Computed values

Formula & Space group & Case & observed & Functional & Remark & Result \\
\hline
SrYSi & I4/mmm & - & - & HSE06 & - & lowest optical phonon frequency at Γ (imaginary shown as negative) 42.36 1/cm \\
AlInO$_6$Y$_2$ & Cm, No. 8 & biaxially strained by -3% in the (100) plane, cell otherwise fixed & - & PBEsol & - & lowest optical phonon frequency at Γ (imaginary shown as negative) 86.74 1/cm \\
niobium(II) sulfide (NbS) & P-6m2, No. 187 & ε$_{biax}$ = +2% in the (10-10) plane & - & rev-vdW-DF2 & - & lowest optical phonon frequency at Γ (imaginary shown as negative) 332.3 1/cm \\
magnesium metavanadate (MgV$_2$O$_6$) & C2/m, No. 12 & -1.2% [100] uniaxial strain & - & PBEsol & doubtful: a label or description may not fit the structure that was computed & lowest optical phonon frequency at Γ (imaginary shown as negative) 100.2 1/cm; direction-averaged optical dielectric constant 4.139 \\
LaSb$_2$Zn$_2$Zr & P-3m1, No. 164 & - & - & PBEsol & - & lowest optical phonon frequency at Γ (imaginary shown as negative) 73.90 1/cm \\
MgRu$_2$W & P4/mmm, No. 123 & - & - & PET-OMat-S (machine-learned potential) & - & lowest optical phonon frequency at Γ (imaginary shown as negative) 88.80 1/cm \\
BaCu$_4$Pt$_2$ & I4/mmm, No. 139 & - & - & HSE03 & - & lowest optical phonon frequency at Γ (imaginary shown as negative) 67.60 1/cm \\
CdSeTe$_4$Zn$_4$ & R3m, No. 160 & - & - & Stillinger-Weber (force field) & - & lowest optical phonon frequency at Γ (imaginary shown as negative) 34.68 1/cm \\
AgCuSn$_2$ & P4/mmm, No. 123 & - & - & WC & - & lowest optical phonon frequency at Γ (imaginary shown as negative) 42.72 1/cm \\
As$_2$Hg$_3$In$_3$PSe$_3$ & Cm, No. 8 & ε$_{biax}$ = +4.5% in the (010) plane & - & r2SCAN & - & lowest optical phonon frequency at Γ (imaginary shown as negative) 25.70 1/cm \\
AsIn$_6$NP$_4$ & P3m1, No. 156 & at a pressure of 0.5 GPa & - & PET-OMat-S (machine-learned potential) & - & lowest optical phonon frequency at Γ (imaginary shown as negative) 30.26 1/cm \\
Ta$_4$W$_5$ & P-3m1, No. 164 & - & - & EAM (force field) & - & lowest optical phonon frequency at Γ (imaginary shown as negative) 88.63 1/cm \\
AlCu$_2$LaMg & I-4m2, No. 119 & - & - & PET-OMat-S (machine-learned potential) & - & lowest optical phonon frequency at Γ (imaginary shown as negative) 98.70 1/cm \\
TiAg3 & P63/mmc & - & - & PBEsol & - & lowest optical phonon frequency at Γ (imaginary shown as negative) 70.97 1/cm \\
paratellurite (tellurium(IV) oxide) & - & - & electronic permittivity = 5.38 (alpha, tetragonal paratellurite, single crystal, along c, 300 K, FT-IR reflectance), refractive index = 2.27 (at 633 nm), size of the birefringence = 0.16 (paratellurite, single crystal, at 589 nm) & PBEsol & - & lowest optical phonon frequency at Γ (imaginary shown as negative) 61.89 1/cm; direction-averaged optical dielectric constant 6.025; direction-averaged n(0) 2.454; extraordinary minus ordinary refractive index 0.168 \\
N$_3$NbVZr & Cm, No. 8 & - & - & PBEsol & - & lowest optical phonon frequency at Γ (imaginary shown as negative) 202.7 1/cm; electron-phonon coupling constant λ 0.275; mean free path of electrons at 300 K 5.059 nm \\
Cd3Ga2 & P-3m1 & - & - & HSE06 & - & lowest optical phonon frequency at Γ (imaginary shown as negative) 51.15 1/cm \\
Ga$_3$SbSe$_4$Te$_2$ & Cm, No. 8 & - & - & PET-MAD-S 1.6+D3(BJ) (machine-learned potential) & - & lowest optical phonon frequency at Γ (imaginary shown as negative) 27.12 1/cm \\
BaCuLaS$_3$ & Cmcm, No. 63 & - & - & MACE-MPA-0 (machine-learned potential) & - & lowest optical phonon frequency at Γ (imaginary shown as negative) 51.08 1/cm \\
PbSe2 & I4/mcm & - & - & PET-OMAD-S (machine-learned potential) & - & lowest optical phonon frequency at Γ (imaginary shown as negative) -52.89 1/cm \\
Ba$_2$Ca$_7$SrZn$_2$ & I4mm, No. 107 & same cell size and shape as Ba$_2$SrCa$_7$Mg$_2$ & - & r2SCAN & - & lowest optical phonon frequency at Γ (imaginary shown as negative) 38.78 1/cm \\
Li$_3$SSe$_3$Ta & R3m, No. 160 & - & - & PBEsol & - & lowest optical phonon frequency at Γ (imaginary shown as negative) 51.01 1/cm; direction-averaged optical dielectric constant 3.371; direction-averaged n(0) 1.836; extraordinary minus ordinary refractive index -0.031 \\
Cl$_6$RbRe & R-3, No. 148 & biaxially strained by +1% in the (10-10) plane, cell otherwise fixed & - & PBEsol & - & lowest optical phonon frequency at Γ (imaginary shown as negative) 36.29 1/cm \\
Pb$_5$S$_4$Se & C2/m, No. 12 & - & - & PBEsol & - & lowest optical phonon frequency at Γ (imaginary shown as negative) 41.59 1/cm \\